NbVSn4 in I4/mcm, #140 by r2SCAN + SOC => orbital moments (spins along c, V) -0.023 μB, orbital moments (spins along a, Nb) -0.031 μB, orbital moments (spins along a, V) -0.030 μB
Au3In2Bi2 in C2/m, #12 by r2SCAN+rVV10 => unscreened plasma energy of free electrons 5.72 eV, least unscreened plasma energy over polarisations 4.35 eV, lowest plasmon 10.73 eV, plasmonic quality −ε1/ε2 at 633 nm 0.93, sunlight absorbed by an opaque piece 24 %, daylight through a 10 nm film 19 %
HfTi2Pt4As4 in I-42m by DFT-LDA (remark: doubtful: it includes the strain energy of another functional's geometry) => formation energy -0.74 eV per atom
ReWSe3Te in P3m1 by r2SCAN+D3(BJ)-ATM => density of states within about 0.2 eV of the Fermi level 0.465 states/eV per atom
BiPS4 (bismuth thiophosphate) in Ibca, #73, structure from r2SCAN with the rVV10 vdW correction by HISS => calculated least direct gap 2.63 eV
VCoB3 in Cmcm by PBEsol+DMFT at 600 K with a fixed double counting, paramagnetic => paramagnet's gap by DMFT 0.0 eV, mass enhancement by DMFT 1.30, electronic heat capacity coefficient γ by DMFT, per formula unit 5.3 mJ/(mol K²), largest instantaneous local moment along one axis by DMFT 1.76 μB, paramagnet's largest lasting local moment along one axis by DMFT 0.10 μB
Na2MgHgF6 in R3, R3 order with 50% unlike pairs by vdW-DF (remark: doubtful: it includes the strain energy of another functional's geometry) => formation energy -3.02 eV per atom
Mo2C (dimolybdenum carbide) in Pbcn, #60 by DFT (r2SCAN) => shear modulus 157 GPa, Young's modulus 402 GPa, Poisson ratio 0.28, density 9.09 g/cm³, hydrostatic bulk modulus 308 GPa, universal anisotropy index 0.12 [experimental value: shear modulus = 139 GPa (ultrasonic pulse-echo), Young's modulus = 351 GPa (ultrasonic pulse-echo), Poisson's ratio = 0.264 (ultrasonic pulse-echo), density = 9.18 g/cm³ (orthorhombic, 298 K), bulk modulus = 307 GPa (by high-pressure x-ray diffraction)]
Mn3SiS2F6 in C2, #5 by r2SCAN+U => mean phonon frequency (Mn) 154 cm-1, mean phonon frequency (Si) 554 cm-1, mean phonon frequency (S) 254 cm-1, mean phonon frequency (F) 348 cm-1
Sr2Sn3O8 in P63mc by DFT (r2SCAN) (remark: signs depend on the cell's orientation) => piezoelectric stress coefficient (e15) 0.24 C/m², piezoelectric stress coefficient (e31) 0.32 C/m², piezoelectric stress coefficient (e33) -0.18 C/m²
Au8ZnSn2 in C2/m, #12 by DFT (r2SCAN) => mean interband ε2 from 800 to 2500 nm 61
HgNi in Pm-3m, #221, biaxial ε∥ = -1.5%, (001) plane by DFT (r2SCAN) (remark: without LO-TO splitting) => highest zone-center phonon frequency 183 cm⁻¹
GaAlBSb3 in Cm by PET-OMAD-S (machine-learned potential) => volume 24.7 Å³ per atom
Y2Pt4In3Si in P-4m2, #115 by DFT (r2SCAN) => states at Fermi level with spin-orbit coupling 0.32 per eV per atom
Y5P4S in I4/m, #87 by DFT (r2SCAN) => unscreened plasma energy of free electrons 3.63 eV, lowest plasmon 1.17 eV, width of clear window above plasmon 0.47 eV, sunlight absorbed by an opaque piece 63 %, daylight through a 10 nm film 47 %, width of hyperbolic range 0.00 eV
HgZn5S4Te2 in R3, #146, +4.5% shear deformation between [11-20] and [0001] by hybrid DFT (HSE06) (remark: without LO-TO splitting) => highest zone-center phonon frequency 310 cm⁻¹
I4/mmm In(101) on F-43m AlSb(111)B by r2SCAN+rVV10 (remark: this method failed a lab check: work of separation) => work of separation 0.98 J/m²
BiInSe3 in Cmc2_1, #36 by r2SCAN+rVV10 (remark: without LO-TO splitting) => highest zone-center phonon frequency 203 cm⁻¹
YCoH6 in R-3m, #166 by DFT (r2SCAN) => density 4.348 g/cm³, mean distance to the nearest neighbour 1.611 Å, lattice constant a 4.292 Å, lattice constant c 11.05 Å, mean distance from the Y site to its 12 nearest neighbours 2.372 Å
AlSiS in R-3m, #166 by the study of doping limits (r2SCAN+rVV10, against HSE06's band edges) => n-type doping limit below the conduction-band bottom -0.245 eV, p-type doping limit above the valence-band top -0.73 eV
Pt3I8 in P4_12_12, #92 by r2SCAN+rVV10 => electrons per atom (filled shells, Pt 5d) 8.8, band centre from the valence band top (filled shells, Pt 5d) -3.20 eV, electrons per atom (filled shells, I 5p) 5.1, band centre from the valence band top (filled shells, I 5p) -2.79 eV
TaVMo in P4/nmm, #129 by MACE-MPA-0 (machine-learned potential) => volume 15.9 Å³ per atom
La(CN2)Cl in P21/m, S on N's site, site 2e at 0.12 0.25 0.88 by r2SCAN with HSE06 band edges => transition level above valence band (+1/-1) 2.99 eV, transition level below conduction band (+1/-1) 1.67 eV
ScRuRhIn in Pmmm, #47 by DFT (r2SCAN) => reflectance (450 nm) 45 %, reflectance (550 nm) 46 %, reflectance (633 nm) 50 %, reflectance (650 nm) 50 %
K4RhIr3S8 in R-3m, #166 by DFT (r2SCAN) => nearest neighbours (Ir–S) 2.41 Å, nearest neighbours (Rh–S) 2.42 Å, nearest neighbours (K–S) 3.09 Å
Ag2GaBS4 in I-4, #82 by DFT (r2SCAN) => electron Frohlich coupling 0.402, electron polaron binding 15 meV, electron polaron mass 0.23 m_e, hole Frohlich coupling 0.836, hole polaron binding 32 meV, hole polaron mass 1.1 m_e
La2Cu3Sn in Fmmm, #69 by DFT (r2SCAN) => volume 23.3 Å³ per atom
K2CuTaSe4 in Fddd, #70, electrons as charge carriers by HSE06 + SOC => Seebeck coefficient at 300 K (doping 1e+18 per cm³) -666 μV/K, Seebeck coefficient at 300 K (doping 1e+19 per cm³) -468 μV/K, Seebeck coefficient at 300 K (doping 1e+20 per cm³) -271 μV/K, Seebeck coefficient at 300 K (doping 1e+21 per cm³) -88 μV/K
GeSc2S4 in Cmme by DFT (r2SCAN) (remark: doubtful: the cell's symmetry or starting geometry may have kept it from a lower structure) => energy relative to the I-4m2 order 6.666 meV/atom
Mg4IrIn3 in P4/mmm, #123 by DFT (r2SCAN) => permittivity at 633 nm (ε1) -23, permittivity at 633 nm (ε2) 18
amorphous 68.1Al2O3–27.6HfO2–4.3Ta2O5 (mol%) by r2SCAN+rVV10 (remark: a learned potential made the glass) => electronic dielectric constant 3.26, static dielectric constant 11.7
CuNiV4O12 in C2 by r2SCAN+U => field gradient Vzz (Cu) -21.7 ×10²¹ V/m², field gradient's asymmetry (Cu) 0.07, quadrupole coupling size (Cu) 116 MHz, highest NQR line (Cu) 57.8 MHz, field gradient Vzz (Ni) 6.00 ×10²¹ V/m², field gradient's asymmetry (Ni) 0.04